Computed values

formula & space group & case & method & remark & result & measured \\
\hline
SrAlCmO4 & I4mm & - & r2SCAN & - & computed band gap 3.52 eV & - \\
monoclinic PuS$_{3}$Tl$_{2}$ & P2$_{1}$/m & - & HSE06 & - & computed least direct gap 1.03 eV & - \\
monoclinic K$_{3}$S$_{6}$SmTm$_{2}$ & C2/m & - & r²SCAN+rVV10 & - & hole mass (along a) 0.62 m_e; hole mass (along b) 0.62 m_e; hole mass (normal to the ab plane) 3.8 m_e & - \\
K5NpF9 & Cmc21 & 237Np Mössbauer spectrum & r2SCAN & - & isomer shift against NpAl2 (Np) -6 mm/s & - \\
glassy SiAlON (39.7 at.% Si, 2.5 at.% Al, 6.9 at.% O and 50.8 at.% N) & - & - & r²SCAN+rVV10 & a learned potential made the glass & density 2.973 g/cm³; Young's modulus 233.223 GPa; mean coordination of the cations 4.008; mean bond length 1.739 Å; formation energy -1.278 eV/atom & - \\
triclinic SrCaB$_{5}$O$_{9}$Cl·H$_{2}$O & P1 & - & r2SCAN & - & isochoric specific heat at 298 K 0.722 J/(g K) & - \\
orthorhombic Ag$_{4}$Ba$_{3}$Zn$_{4}$ & Immm & - & r2SCAN & - & width of hyperbolic range 0.00 eV; mean interband ε2 from 800 to 2500 nm 42 & - \\
CIN & R3m & at 2 GPa & PET-MAD-S 1.6+D3(BJ) (machine-learned potential) & - & lowest optical phonon at the zone centre (negative if imaginary) 145.0 cm⁻¹ & - \\
(10$\bar{1}$4)-oriented trigonal MoW$_{5}$ surface & P$\bar{3}$m1 & - & r²SCAN+rVV10 & - & work function 4.35 eV & - \\
monoclinic CdTe$_{2}$Zn & Cm & N substituting for Te (NTe), site 2a: 0.81 0 0.8 & r²SCAN+rVV10 with HSE06 band edges & - & transition level above valence band (0/-1) 0.07 eV; transition level below conduction band (0/-1) 1.77 eV & - \\
cubic AgAlCr$_{4}$S$_{8}$ & F$\bar{4}$3m & - & r2SCAN & - & energy above hull 0.0 meV/atom; cohesive energy 4.17 eV/atom; density 3.88 g/cm³ & - \\
tetragonal FeY$_{2}$Zn & P4/mmm & - & r2SCAN & - & magnon bandwidth 377 meV & - \\
MgZnCdS3 & P1 & - & r2SCAN & - & static permittivity 7.9 & - \\
Ca2Sn & Pnma & interstitial H & r²SCAN with HSE06 band edges & - & transition level above valence band (0/-1) 0.01 eV; transition level below conduction band (0/-1) 0.38 eV & - \\
Mn3Pt & P-4m2 & - & PBEsol & - & resistivity at 300 K (a) 84 μΩ cm; resistivity at 300 K (c) 98 μΩ cm & Mn3Pt (cubic L1_2, Pm-3m): resistivity 65 μΩ cm (single crystal, 300 K, electrical transport) \\
tetragonal InNi$_{3}$Te$_{2}$ & I4/mmm & - & r2SCAN & - & bulk modulus 83 GPa & - \\